When CoCuGa2 (Fm-3m) (on the lattice of CoCuAl2) is calculated with PET-OMat-S (machine-learned potential) (remark: without LO-TO splitting), the highest optical phonon frequency at Γ is 205 cm-1.
We ran r2SCAN meta-GGA on Th₂Pd (I4/mcm, No. 140) (constrained to the Th₂Cu lattice) (remark: without LO-TO splitting) and found that its highest optical phonon frequency at Γ is 170 cm-1.
When Ca2BiVO6 (Cmc21) is calculated with r2SCAN meta-GGA (remark: without LO-TO splitting), the highest optical phonon frequency at Γ is 859 cm-1.
When B3 beryllium telluride is calculated with DFT (PBEsol) (remark: without LO-TO splitting), the highest optical phonon frequency at Γ is 471 cm-1. In the lab, BeTe (F-43m) shows a highest zone-centre phonon of 461 cm⁻¹ (film, Raman scattering).
We ran DFT-LDA on rock salt lithium chloride (Fm3̄m, No. 225) (remark: without LO-TO splitting) and found that its highest optical phonon frequency at Γ is 232 cm-1. Experimentally, LiCl (Fm-3m) has a highest zone-centre phonon of 201 cm⁻¹ (film, far-infrared transmission).
When Ge₆SSe₃Te₂ (Pm, No. 6) is calculated with PET-OMAD-S (machine-learned potential) (remark: without LO-TO splitting), the highest optical phonon frequency at Γ is 221 cm-1.
We ran DFT (PBEsol) on zinc blende cadmium telluride (F4̄3m, No. 216) (pressurized to 1.5 GPa) (remark: without LO-TO splitting) and found that its highest optical phonon frequency at Γ is 150 cm-1. In the lab, CdTe (F-43m) at ambient pressure shows a highest zone-centre phonon of 141 cm⁻¹ (Raman scattering).
We ran r2SCAN meta-GGA on α-ThSi2-type lanthanum disilicide (constrained to the SrSi₂ lattice) (remark: without LO-TO splitting) and found that its highest optical phonon frequency at Γ is 395 cm-1.
When CsHfF₅ (P4/m, No. 83) is calculated with r²SCAN+rVV10 (remark: without LO-TO splitting), the highest optical phonon frequency at Γ is 608 cm-1.
When epsilon-zirconium dihydride (pressurized to 10 GPa) is calculated with DFT (PBEsol) (remark: without LO-TO splitting), the highest optical phonon frequency at Γ is 1376 cm-1.
We ran DFT (PBEsol) on YScN2 (P-4m2) (remark: without LO-TO splitting) and found that its highest optical phonon frequency at Γ is 578 cm-1.
When rock salt barium sulfide (biaxially strained by +1.6% in the (001) plane) is calculated with PET-OMat-S+D3(BJ) (machine-learned potential) (remark: without LO-TO splitting), the highest optical phonon frequency at Γ is 157 cm-1. Experiment gives unstrained BaS (Fm-3m) a highest zone-centre phonon of 150 cm⁻¹ (infrared reflection TO mode).
When rock salt rubidium iodide is calculated with PET-OMAD-S (machine-learned potential) (remark: without LO-TO splitting), the highest optical phonon frequency at Γ is 69 cm-1. In the lab, RbI (Fm-3m) shows a highest zone-centre phonon of 76 cm⁻¹ (film, far-infrared transmission).
We ran DFT (PBEsol) on Na₂Li₇As₃ (I4/mmm, No. 139) (remark: without LO-TO splitting) and found that its highest optical phonon frequency at Γ is 427 cm-1.
When ZrVB₂ (P4/mmm, No. 123) is calculated with r2SCAN meta-GGA (remark: without LO-TO splitting), the highest optical phonon frequency at Γ is 715 cm-1.
We ran PET-OMAD-S (machine-learned potential) on rhombohedral LaOF (R-3m) (remark: without LO-TO splitting) and found that its highest optical phonon frequency at Γ is 395 cm-1.
When PtCu₂Al (Fm3̄m, No. 225) is calculated with PW91 (remark: without LO-TO splitting), the highest optical phonon frequency at Γ is 238 cm-1.
We ran r2SCAN meta-GGA on W₂PdB₂ (Immm, No. 71) (remark: without LO-TO splitting) and found that its highest optical phonon frequency at Γ is 811 cm-1.
We ran r2SCAN meta-GGA on HfW₃Al₂C₂ (P3m1, No. 156) (remark: without LO-TO splitting) and found that its highest optical phonon frequency at Γ is 678 cm-1.
When KNa₂B₃O₆ (P2₁/c, No. 14) is calculated with r2SCAN meta-GGA (remark: without LO-TO splitting), the highest optical phonon frequency at Γ is 1565 cm-1.
When NaAuTe (Cmme, No. 67) is calculated with r²SCAN+rVV10 (remark: without LO-TO splitting), the highest optical phonon frequency at Γ is 198 cm-1.
We ran HSE06 hybrid DFT on α-Bi₂O₂(SeO₃) (remark: without LO-TO splitting) and found that its highest optical phonon frequency at Γ is 849 cm-1.
We ran r2SCAN meta-GGA on BaMg₂Se₃ (Cmc2₁, No. 36) (remark: without LO-TO splitting) and found that its highest optical phonon frequency at Γ is 299 cm-1.
When InGaAlSb3 (Imm2) is calculated with DFT (PBEsol) (remark: without LO-TO splitting), the highest optical phonon frequency at Γ is 316 cm-1.